Computed values

1. layered LiCoO₂: PET-OMAD-S (machine-learned potential) lowest zone-center optical phonon frequency (negative if imaginary) 245.7 cm^-1, coefficient of linear expansion at 300 K averaged over the three principal axes 12.67 ×10⁻⁶ K⁻¹, linear thermal expansion coefficient perpendicular to the c axis at 300 K 9.525 ×10⁻⁶ K⁻¹, linear thermal expansivity along c at 300 K 18.95 ×10⁻⁶ K⁻¹, Grüneisen parameter at 300 K 1.500, constant-pressure heat capacity at 300 K 73.48 J/(mol K); vs measured: linear thermal expansion coefficient 13 10⁻⁶/K (polycrystal, 95% dense, 323 to 673 K, dilatometry), heat capacity 71.56 J/(mol K) (298.15 K, adiabatic calorimetry)